First-principles data

1. In2SnGeSe4 (space group P2/m): PET-OMat-S (machine-learned potential) (remark: without LO-TO splitting) ω_max(Γ) 139 cm^-1
2. Cd3ZnTe4 (space group P3m1): DFT-r2SCAN crystallographic density D_x 5.644 g/cm³, nearest-neighbor distance averaged over all atoms 2.768 Å, unit-cell edge length a 4.545 Å, c-axis length 15.01 Å, Te-site bond length averaged over the 4 nearest neighbours 2.796 Å
3. BaIr2In9 (space group P6/mmm): PBEsol+SOC ħω_max 32 meV
4. SrZn2P2 (space group P-3m1), n-type carriers: r2SCAN+SOC (remark: The undoped crystal's own electrons and holes change the coefficient by 10 μV/K or more up to 10¹⁸ per cm³ at 900 K, and the second set's often at heavier doping and lower temperature too. Those values hang on the gap, and on giving electrons and holes the same relaxation time. r2SCAN usually makes a gap too narrow. HSE06 gives these bands a gap of 1.45 eV) Seebeck coefficient (1e+18 cm⁻³ doping, 900 K) -662 uV/K, Seebeck coefficient (1e+19 cm⁻³ doping, 900 K) -486 uV/K, Seebeck coefficient (1e+20 cm⁻³ doping, 900 K) -291 uV/K, Seebeck coefficient (1e+21 cm⁻³ doping, 900 K) -119 uV/K
5. Nb2TaMo3 (space group P4mm): DFT-HSE06 calculated band gap E_g 0.0 eV
6. SrGeTeO6 (space group P312), O self-interstitial, at the allowed chemical potentials that minimize its formation energy: r2SCAN with HSE06 band edges formation energy ΔE_f with the Fermi level at the center of the bandgap 2.95 eV
7. wurtzite boron phosphide, p-type transport: HSE06+SOC (S²σ/τ)_max at T = 300 K 5.4 ×10¹⁰ W/(m K² s), (S²σ/τ)_max at T = 600 K 15 ×10¹⁰ W/(m K² s), (S²σ/τ)_max at T = 900 K 29 ×10¹⁰ W/(m K² s)
8. Ti2PtP2 (space group P63/mmc): DFT-r2SCAN mean Ti Bader volume 10.4 Å3, mean Pt Bader volume 19.3 Å3, mean P Bader volume 19.3 Å3
9. La2Rh4InSb3 (space group P-4m2): DFT-r2SCAN N(E_F) with SOC 0.56 per eV per atom
10. RbBiCr4O14 (space group P21/c), N-on-O substitution, defect on 4e at 0.31, 0.1, 0.8, at the chemical potentials of the phases the host would decompose to: r2SCAN with HSE06 band edges (remark: further charges may be stable) defect formation energy at the valence band maximum (q = +3) 0.45 eV, defect formation energy at the valence band maximum (q = +2) 2.21 eV, defect formation energy at the valence band maximum (q = +1) 3.14 eV, defect formation energy at the valence band maximum (q = 0) 5.28 eV, defect formation energy at the valence band maximum (q = -1) 6.93 eV
11. Cu2BeSiTe4 (space group I-42m), Cu vacancy, in the growth that favours it most: r2SCAN+rVV10 with HSE06 band edges formation energy ΔE_f with the Fermi level at the center of the bandgap -0.03 eV
12. Y2AsBi (space group P4/nmm): rMS-RPBEl calculated band gap E_g 0.0 eV
13. PaPu2O8 (space group P1): DFT-r2SCAN m_e*[100] 1.9 m_0, m_e* at 6° from the (010) plane normal 39 m_0
14. palmierite-type barium orthovanadate: DFT-HSE06 calculated band gap E_g 5.5 eV [expt.: band gap = 3.57 eV (powder, UV-vis diffuse reflectance)]
15. Ba2LaRh9 (space group R-3m): DFT-r2SCAN ρλ along the worst axis 27.7 ×10⁻¹⁶ Ω m²
16. MgMnScO4 (space group Cm): r2SCAN+U ΔE_f -3.0 eV atom⁻¹
17. CrGeVO6 (space group P42nm), at 300 K: r2SCAN+U 50% thermal conductivity accumulation frequency 107 cm^-1, 90% thermal conductivity accumulation frequency 291 cm^-1
18. Cs2PdHg2H4 (space group I4/mmm): DFT-r2SCAN magnitude of C_Q(H) 0.066 MHz, highest nuclear quadrupole resonance frequency of hydrogen 0.050 MHz
19. LiHC2O2 (space group P-1): DFT-r2SCAN electron effective mass m_n* (density of states) 6.4 m_0, effective density of states at the conduction band edge at 300 K 4.1e+20 per cm³, energy separation between the two lowest conduction bands 2.84 eV, m_h 4.9 m_0, density of states effective mass of holes 9.2 m_0, effective density of states for holes at T = 300 K 7e+20 per cm³
20. Mg6ZrO8 (space group Fm-3m), Mg vacancy: DFT-HSE06 (remark: The perfect crystal gains by a distortion that a defect or a carrier set off in another calculation, so it is probably unstable at 0 K, and these numbers are for the undistorted form) double donor level (+1/+2) below E_c 6.02 eV, transition level (-1/+1) above E_v 0.78 eV, transition level (-1/+1) below E_c 5.43 eV, double acceptor level (-2/-1) above E_v 0.97 eV, double acceptor level (-2/-1) below E_c 5.25 eV
21. LaFe3(BO3)4 (lanthanum iron borate) (space group R32), at a temperature of 600 K: r2SCAN+U a-axis lattice thermal conductivity of a single 100 nm grain 2.3 W/(m K), intragrain lattice thermal conductivity along b for a grain size of 100 nm 2.3 W/(m K), κ_L ∥ c (within one 100 nm grain) 1.9 W/(m K)
22. Pd9Au2In (space group P4/mmm): DFT-r2SCAN mean Pd Bader volume 15.5 Å3, mean Au Bader volume 17.3 Å3, mean In Bader volume 14.2 Å3
23. HoN (space group Fm-3m): rVV10 ΔE_f -1.8 eV atom⁻¹ [expt.: formation enthalpy = -356 kJ/mol (rock salt)]
24. Hf3SnO8 (space group P2): DFT-r2SCAN r2SCAN phonon thermal conductivity in the a direction at 300 K from Boltzmann transport theory 13.00 W/(m K), κ_ph(300 K) parallel to b from the Peierls–Boltzmann equation at the r²SCAN level 8.49 W/(m K), lattice thermal conductivity along [001] at 300 K obtained by solving the BTE with r2SCAN force constants 12.74 W/(m K), phonon mean free path at 50% cumulative lattice thermal conductivity at 300 K (BTE, r2SCAN) 58.7 nm, r2SCAN-BTE orientationally averaged lattice thermal conductivity at 300 K in the isotopically pure limit 11.48 W/(m K), four-phonon scattering fraction for heat-carrying modes at 300 K from the Boltzmann transport equation with r2SCAN 2.9 %